Calculated properties

[HSE06] azane in P2_13, No. 198: calculated least direct gap = 6.25 eV
[r2SCAN+U] Ca3Co2O6 (calcium cobalt oxide) in C2/c, No. 15: calculated least direct gap = 1.50 eV [expt.: Ca3Co2O6 (R-3c): band gap 1.35 eV (film, UV-visible absorption)]
[r2SCAN] Ba3CdPu2O9 (barium cadmium plutonium oxide) in P-3m1, No. 164: calculated least direct gap = 1.12 eV, calculated band gap with spin-orbit coupling = 1.05 eV
[r2SCAN+rVV10] C10H18Cl3N2O5Tb in P-1 (remark: 4f levels left out): calculated least direct gap = 3.21 eV
[HSE06] wurtzstannite copper cadmium germanium sulfide: calculated least direct gap = 1.72 eV [expt.: band gap 2.05 eV (orthorhombic wurtzite-like, quoted from earlier experiment)]
[HSE06] CF2 in Pnma: calculated least direct gap = 6.93 eV
[HSE06] Sr2AsF in Pmmn, No. 59: calculated least direct gap = 1.31 eV
[HSE06] SbSF in Pnma: calculated least direct gap = 2.18 eV, calculated band gap with spin-orbit coupling = 2.02 eV, calculated least direct gap with spin-orbit coupling = 2.13 eV
[r2SCANh] LaRhO3 in Pnma, on the r2SCAN structure: calculated least direct gap = 1.72 eV [expt.: band gap 1.6 eV]
[SCAN] spinel tritin tetranitride: calculated least direct gap = 0.81 eV [expt.: band gap 1.6 eV (γ, spinel, direct, approximate)]
[HSE06] C10H16CdN2O4S4 in P-1, No. 2: calculated least direct gap = 5.39 eV, calculated band gap with spin-orbit coupling = 5.39 eV
[HSE06] Cm2Ta2O7Cl2 in C2/m, No. 12: calculated least direct gap = 4.53 eV, calculated band gap with spin-orbit coupling = 3.97 eV
[HSE06] K2LiTbCl6 (potassium lithium terbium chloride) in P2_1/c, No. 14 (remark: 4f levels left out): calculated least direct gap = 6.77 eV
[r2SCAN] fergusonite terbium orthotantalate (remark: 4f levels left out): calculated least direct gap = 4.82 eV [expt.: band gap 4.0 eV (optical transmittance)]
[HSE06] BaCdNiF6 in P-31c: calculated least direct gap = 5.61 eV
[HSE06] K3Tl3AgBr8 in C2/m: calculated least direct gap = 0.62 eV, calculated band gap with spin-orbit coupling = 0.57 eV
[HSE06] C3H12CuN2O9S in P-1: calculated least direct gap = 4.31 eV
[HSE06] K2NaFeO3 in Cmme: calculated least direct gap = 4.00 eV
[HSE06] GdAsTe in Pnma, No. 62: calculated least direct gap = 0.56 eV, calculated band gap with spin-orbit coupling = 0.48 eV
[r2SCAN] BaCuTe2O7 in Ama2, No. 40: calculated least direct gap = 1.77 eV, calculated band gap with spin-orbit coupling = 1.67 eV
[HSE06] Li2PaMoO6 (lithium protactinium molybdenum oxide) in P-1, No. 2: calculated least direct gap = 1.64 eV
[HSE06] rubidium copper trifluoride in I4/mcm, No. 140: calculated least direct gap = 4.66 eV
[HSE06] C6H16Cl2N2 in P2_1/c, No. 14: calculated least direct gap = 7.22 eV, calculated band gap with spin-orbit coupling = 7.01 eV
[HSE06] Ca2CoWO6 (calcium cobalt tungsten oxide) in C2/m, No. 12: calculated least direct gap = 3.29 eV, calculated band gap with spin-orbit coupling = 3.14 eV
[HSE06] SrCuTeF in P4/nmm, No. 129: calculated least direct gap = 2.52 eV
[HSE06] SrNi3Pd4O12 (strontium nickel palladium oxide) in Im-3, No. 204: calculated least direct gap = 0.73 eV
[HSE06] Ba3Fe2TeO9 in P6_3mc, No. 186: calculated least direct gap = 3.85 eV, calculated band gap with spin-orbit coupling = 3.84 eV
[r2SCAN] TlBiF4 (thallium bismuth fluoride) in P2_1/m, No. 11: calculated least direct gap = 4.43 eV, calculated band gap with spin-orbit coupling = 3.70 eV
[HSE06] Nb2Mo2O11 in Cm: calculated least direct gap = 3.60 eV
[r2SCANh] LiTa3O8 in C2/c: calculated least direct gap = 4.88 eV, density = 8.24 g/cm³, energy above competing phases = -10 meV/atom
[HSE06] CdZnTe2 (cadmium zinc telluride) in I-42d, No. 122: calculated least direct gap = 1.88 eV, calculated band gap with spin-orbit coupling = 1.58 eV, calculated least direct gap with spin-orbit coupling = 1.58 eV
[r2SCAN] Li2PtCl4 in P4/mmm: calculated least direct gap = 1.55 eV, calculated band gap with spin-orbit coupling = 1.15 eV